{"compound": "CaB6", "space_group": "Pm-3m", "method": "LAK", "bulk modulus B [GPa]": 155, "measured": "bulk modulus = 170 GPa (powder, synchrotron XRD in a diamond anvil cell at room temperature)"}
{"compound": "B33 ZrNi", "space_group": "Cmcm", "method": "r2SCAN meta-GGA", "bulk modulus B [GPa]": 147}
{"compound": "TaAg3Te2Se2", "space_group": "Cmm2", "method": "r2SCAN+rVV10", "bulk modulus B [GPa]": 24}
{"compound": "Au", "space_group": "Cmcm", "method": "PBEsol+SOC", "bulk modulus B [GPa]": 180, "measured": "Au (fcc, Fm-3m): bulk modulus = 166 GPa"}
{"compound": "Ga2CoFe5", "space_group": "P4/mmm", "method": "r2SCAN meta-GGA", "bulk modulus B [GPa]": 168}
{"compound": "Cr2PbSrO8", "space_group": "I-4m2", "method": "CAM-B3LYP+SOC", "bulk modulus B [GPa]": 64}
{"compound": "Zr4SiC2P", "space_group": "P-6m2", "method": "r2SCAN meta-GGA", "bulk modulus B [GPa]": 167}
{"compound": "InY2N", "space_group": "Cmcm", "method": "r2SCAN meta-GGA", "bulk modulus B [GPa]": 92}
{"compound": "BiAgOS", "space_group": "P4/nmm", "method": "r2SCAN meta-GGA", "bulk modulus B [GPa]": 86}
{"compound": "Pb2CaS3", "space_group": "P-3m1", "method": "DFT (PBEsol)", "bulk modulus B [GPa]": 61}
{"compound": "AlGeP", "space_group": "R3m", "method": "SevenNet-0 (machine-learned potential)", "bulk modulus B [GPa]": 75}
{"compound": "Ag2In4Se7", "space_group": "C2", "method": "r2SCAN meta-GGA", "bulk modulus B [GPa]": 35}
{"compound": "Co5Pd2Pt2", "space_group": "C2/m", "method": "EAM (force field)", "bulk modulus B [GPa]": 213}
{"compound": "ordered ZnS0.4Se0.2Te0.4", "space_group": "R3m", "method": "MACE-MPA-0+D3(BJ) (machine-learned potential)", "bulk modulus B [GPa]": 57}
{"compound": "Pb2CO3F2", "space_group": "Pbcn", "method": "r2SCAN meta-GGA", "bulk modulus B [GPa]": 56}
{"compound": "Ag3PtLa4", "space_group": "P4/mmm", "method": "r2SCAN meta-GGA", "bulk modulus B [GPa]": 62}
{"compound": "Ti4C3", "space_group": "C2/m", "method": "r2SCAN meta-GGA", "bulk modulus B [GPa]": 202}
{"compound": "MgBa5", "space_group": "P4/mmm", "method": "PET-OMat-S (machine-learned potential)", "bulk modulus B [GPa]": 9}
{"compound": "ordered CsGaTe0.5Se1.5", "space_group": "P1", "method": "r2SCAN meta-GGA", "bulk modulus B [GPa]": 13}
{"compound": "Ga2Ni3Sc", "space_group": "P6/mmm", "method": "r2SCAN meta-GGA", "bulk modulus B [GPa]": 150}
{"compound": "CoNiPd2", "space_group": "Fm-3m", "method": "r2SCAN meta-GGA", "bulk modulus B [GPa]": 184}
{"compound": "Cs2TeN2", "space_group": "R-3m", "method": "MACE-MPA-0 (machine-learned potential)", "bulk modulus B [GPa]": 18}
{"compound": "NiFe2Cr", "space_group": "I-4m2", "method": "r2SCAN meta-GGA", "bulk modulus B [GPa]": 155}
{"compound": "ordered CaIrIn0.5Ga1.5", "space_group": "Cm", "method": "r2SCAN meta-GGA", "bulk modulus B [GPa]": 67}
{"compound": "MoTeS", "space_group": "R3m", "method": "r2SCAN+rVV10", "bulk modulus B [GPa]": 51}
{"compound": "ordered Mg2Cd0.5Hg0.5BeSe4", "space_group": "Pm", "method": "PET-MAD-S 1.6 (machine-learned potential)", "bulk modulus B [GPa]": 50}
{"compound": "CoP", "space_group": "Pnma", "method": "optB86b-vdW", "bulk modulus B [GPa]": 201}
{"compound": "AlTi2N", "space_group": "P63/mmc", "method": "r2SCAN meta-GGA", "bulk modulus B [GPa]": 168, "measured": "bulk modulus = 169 GPa (MAX phase)"}
{"compound": "PdNiFe", "space_group": "I4mm", "method": "r2SCAN meta-GGA", "bulk modulus B [GPa]": 188}
{"compound": "Sn3Mg3S4Se2", "space_group": "P3m1", "method": "PET-OMat-S (machine-learned potential)", "bulk modulus B [GPa]": 59}
{"compound": "IrRe3", "space_group": "Pm-3m", "method": "r2SCAN meta-GGA", "bulk modulus B [GPa]": 400}
{"compound": "InHg2AgS4", "space_group": "Cm", "method": "r2SCAN+rVV10", "bulk modulus B [GPa]": 56}